Calculated properties

[r²SCAN] K2NaRhF6 (space group Fm-3m) (remark: doubtful): hole mass (harmonic mean over directions) = 6.203 m_e
[r²SCAN] Na4BaO3 (space group P3m1): density = 3.40 g/cm³, energy above competing phases = 99 meV/atom, cohesive energy = 3.47 eV/atom
[PBEsol] Na (space group Im-3m), at a pressure of 4 GPa: lattice constant a = 3.784 Å, density = 1.409 g/cm³, mean distance to the nearest neighbour = 3.277 Å, shortest distance from Na to its first shell of neighbours = 3.277 Å, longest distance from Na to its first shell of neighbours = 3.277 Å, change in volume = -25.59 %; vs experimental value: Na (bcc, Im-3m) at ambient pressure: density = 0.97 g/cm³; Na (cubic, Im-3m) at ambient pressure: a = 4.29 Å
[PBEsol] NaMgSb (space group P4/nmm): volume = 27.0 Å³ per atom; vs experimental value: volume = 27.57 Å³/atom (diffraction)
[r2SCAN+U] Ba2CoFeO6 (space group P4mm): density = 6.49 g/cm³, states at Fermi level = 0.255 per eV per atom
[PBEsol] 2H-CuInO2 (space group P63/mmc), neutral Cu vacancy, 32-site supercell, all Δμ = 0 relative to the elemental phases: formation energy = 1.25 eV
[r2SCAN+rVV10] Na3AuSe2 (space group R-3c): formation energy = -1.00 eV per atom
[HSE06] VBr3 (space group C2/c): formation energy = -1.32 eV per atom; vs experimental value: VBr3 (R-3): formation enthalpy = -446 kJ/mol, or -1.156 eV/atom (298.15 K)
[r2SCAN+rVV10 fit to orders, Monte Carlo] NiTcCl6 (space group R-3), transition: Curie: Curie temperature by the fit to orders = 200 K
[PET-OMAD-S (machine-learned potential)] WC-type ZrTe, ε_[0001] = -2.4%, uniaxial: energy relative to the unstrained cell = 6.062 meV/atom, uniaxial stress, positive in tension = -3.438 GPa
[r2SCAN+rVV10] BaSrCaO3 (space group P3m1): magnetic moment = 0.00 μB per atom
[HSE06] TeBr2Cl2 (space group C2/c): calculated band gap = 3.41 eV
[PET-OMAD-S (machine-learned potential)] RuCuAl2(110) (space group P4/mmm), thickness t = 6.5 Å: surface energy = 1.84 J/m²
[r2SCAN+U] CrTiO3 (space group Cc): density = 4.80 g/cm³
[r²SCAN] DyNi2B2 (space group C2/c): formation energy = -0.61 eV per atom
[PBE] InAlAsSb (space group Pm): formation energy = -0.21 eV per atom
[PBEsol] InBNSb (space group R3m): longitudinal speed of sound in a polycrystal = 5.032 km/s, transverse speed of sound in a polycrystal = 2.763 km/s, elastic Debye temperature = 356.1 K
[r2SCAN+rVV10] NaBeF3 (space group P21/c): lowest optical vibration at Γ = 35 cm⁻¹, highest vibration at Γ, with the longitudinal shift = 1086 cm⁻¹
[r²SCAN] bcc Ba: density of states within about 0.2 eV of the Fermi level = 1.241 states/eV per atom, mean Fermi velocity = 3.937 10⁵ m/s, Drude plasma energy (mean over directions) = 2.887 eV, resistivity times mean free path, ρλ (mean over directions) = 25.57 10⁻¹⁶ Ω m²
[r²SCAN] Mg3Ti2O5 (space group P-3m1): density = 4.42 g/cm³, energy above competing phases = 54 meV/atom, cohesive energy = 5.72 eV/atom
[r²SCAN] LiAl5 (space group Cmmm): magnetic moment = 0.00 μB per atom
[PBEsol] antifluorite Li2Se (space group Fm-3m): calculated smallest direct gap = 3.355 eV
[vdW-DF-C09] Ga5P2As3 (space group I-4m2), ε_[100] = -1%, uniaxial: calculated smallest direct gap = 0.595 eV; vs experimental value: unstrained GaAs0.6P0.4 (alloy, F-43m): band gap = 1.91 eV (300 K)
[r2SCAN+rVV10] BaBe2Cl6 (space group P1): magnetic moment = 0.00 μB per atom